1. NbHfN2 in Fd-3m: PBEsol V/N 11.0 Å³/atom
2. Ir5CoHf6 in P2/m: r2SCAN V/N 17.2 Å³/atom
3. Pd2CrSe6 in C2/m: r²SCAN+rVV10 V/N 21.5 Å³/atom
4. BiIn3ZnTe4 in P1: r2SCAN V/N 35.5 Å³/atom
5. SiGe in P63/mmc: WC V/N 17.8 Å³/atom
6. Zr2Ni2Ge in C2/c: r2SCAN V/N 15.8 Å³/atom
7. BiZn5 in P6/mmm: r2SCAN V/N 17.8 Å³/atom
8. Sc4GaN5 in I4/m: PBEsol V/N 10.9 Å³/atom
9. MgBeGe2P4 in I-4, -2.4% biaxial strain in the (001) plane: rSCAN V/N 19.1 Å³/atom
10. monoclinic Mo2HfO8 in C2/c: HSE06 V/N 13.0 Å³/atom
11. VTi2ScO6 in R3, R3 order with 62% unlike pairs: PET-OMat-S (machine-learned potential) V/N 11.1 Å³/atom
12. Zr2IrRu3 in R-3m: rMS-RPBEl V/N 16.4 Å³/atom
13. trirutile CoSb2O6: BLYP V/N 12.1 Å³/atom; vs experiment: volume = 11.14 Å³/atom (diffraction)
14. Ba4Mg4Ag4AlGa3 in R3m: PBEsol V/N 27.6 Å³/atom
15. Al2B6N5P3 in P3m1, -4.5% biaxial strain in the (0001) plane: r2SCAN V/N 8.6 Å³/atom
16. NiN2O6 in P-1: r²SCAN+U+rVV10 V/N 11.1 Å³/atom; vs experiment: NiN2O6 (Pa-3): volume = 10.85 Å³/atom (diffraction)